## CaSr3O4 [#221], +1% strain applied along the [001] axis
HSE06 hybrid DFT results
computed smallest direct gap: 4.815 eV
energy relative to the unstrained cell: 0.684 meV/atom
uniaxial stress, positive in tension: 1.526 GPa

## Sc4RuIn3 [P4/mmm]
r2SCAN meta-GGA results
states at the Fermi level: 0.40 per eV per atom

## NiY2Si3 [#69]
r2SCAN meta-GGA results
interband ε2 (0.5 eV): 31
interband ε2 (0.75 eV): 21
interband ε2 (1 eV): 13
interband ε2 (1.25 eV): 14
interband ε2 (1.5 eV): 16
interband ε2 (2 eV): 18

## CaPt2GaSn [P4/nmm]
HSE06 hybrid DFT results
remark: doubtful: it includes the strain energy of another functional's geometry
energy of formation: -0.9 eV per atom

## InBi4Te7 [#164]
r2SCAN+rVV10 results
unscreened plasma energy of free electrons: 1.13 eV
least unscreened plasma energy over polarisations: 0.77 eV
lowest plasmon: 16.19 eV
interband onset: 0.65 eV
sunlight absorbed by an opaque piece: 40 %
daylight through a 10 nm film: 8 %

## MgSb2S4 [#12]
r2SCAN+rVV10 results
energy above hull: 9 meV/atom
cohesive energy: 3.52 eV/atom
density: 3.64 g/cm³
formation energy with spin-orbit coupling: -0.698 eV/atom

## SnZr2Sb2 [#127]
r2SCAN meta-GGA results
energy of formation: -0.6 eV per atom

## dysprosium oxysulfide [#164]
DD-r2SCANH results
remark: 4f levels left out
computed band gap: 4.8 eV

## indium(III) selenide [#167], T = 600 K
r2SCAN+rVV10 results
lattice thermal conductivity within one 100 nm grain (a): 0.91 W/(m K)
lattice thermal conductivity within one 100 nm grain (b): 0.91 W/(m K)
lattice thermal conductivity within one 100 nm grain (c): 0.96 W/(m K)

## PtSe2(0001) on a LaRh2(111) substrate
r2SCAN+rVV10 results
work of separation: 1.63 J/m²
shortest distance across: 2.31 Å
contact potential: 1.91 eV

## Ru2LaGe2 [#139]
r2SCAN meta-GGA results
mean phonon frequency (La): 95 cm-1
mean phonon frequency (Ru): 178 cm-1
mean phonon frequency (Ge): 201 cm-1

## NiFeZrSi2 [#119]
r2SCAN meta-GGA results
volume: 14 Å³ per atom

## MgV2S6 [C2/m], +1.5% biaxial strain in the (001) plane
PET-OMAD-S (machine-learned potential) results
energy relative to the unstrained cell: 2.283 meV/atom
mean in-plane stress, positive in tension: 1.040 GPa

## C4N5S3 [#2], -1% (100) biaxial strain
r2SCAN+D3(BJ) results
volume: 13 Å³ per atom
observed: unstrained C4N5S3 (P-1): volume 14.26 Å³/atom (293 K, diffraction)

## cubic Laves phase LuAl2 [Fd-3m], (110) surface, ending in half a plane of Al over LuAl
r2SCAN meta-GGA results
outer atoms move out from slab middle (Al): -0.15 Å

## ZrSiS4 [I41/amd]
r2SCAN meta-GGA results
shear modulus (Hill average): 43.78 GPa
Young's modulus (Hill average): 112.6 GPa
elastic constant C11: 142.5 GPa
elastic constant C12: 30.96 GPa
elastic constant C13: 62.02 GPa

## Ca3EuZr4O12 [Pm]
r2SCAN shifted to the HSE06 gap results
refractive index at 589 nm (nearly perpendicular to the bc plane): 2.37
refractive index at 589 nm (along b): 2.40
refractive index at 589 nm (at 9° from c): 2.47

## CaAl2O7B2 [#167], (0001) face, terminated by a half layer of Ca, with O3B beneath
r2SCAN meta-GGA results
outer atoms move out from slab middle (Ca): -0.82 Å

## Ni4TiHf2Sb4 [#121], electron carriers
r2SCAN+SOC results
remark: The undoped crystal's own electrons and holes change the coefficient by 10 μV/K or more up to 10¹⁸ per cm³ at 600 K and up to 10¹⁹ at 900 K, and the second set's often at heavier doping and lower temperature too. Those values hang on the gap, and on giving electrons and holes the same relaxation time. HSE06 gives these bands a gap of 0.73 eV
Seebeck coefficient at 300 K (doping 1e+18 per cm³): -583 μV/K
Seebeck coefficient at 300 K (doping 1e+19 per cm³): -386 μV/K
Seebeck coefficient at 300 K (doping 1e+20 per cm³): -202 μV/K
Seebeck coefficient at 300 K (doping 1e+21 per cm³): -76 μV/K

## Cs2MnO4 [Pnma]
r2SCAN+U results
computed least direct gap: 0.43 eV

## MnMoO3(SeO3)·H2O [#2]
r2SCAN+U results
elastic constant (C44): 28.3 GPa
elastic constant (C55): 31.2 GPa
elastic constant (C66): 37.0 GPa
elastic constant (C14): -4.0 GPa
elastic constant (C15): -9.7 GPa
elastic constant (C16): -15.5 GPa

## AgNa4 [#88]
r2SCAN meta-GGA results
absorption of a small sphere in water (400 to 700 nm): 97 μm²/μm³
absorption of a small sphere in water (700 to 1350 nm): 3.1 μm²/μm³

## Ba4O3F [#221]
DFT (PBEsol) results
lowest optical phonon at the zone centre (negative if imaginary): 84.21 cm⁻¹
electron-phonon coupling constant λ: 0.356
electrons' mean free path at 300 K: 7.301 nm

## TaBiSr2O6 [#148]
SG4 results
hole mass (harmonic mean over directions): 0.472 m_e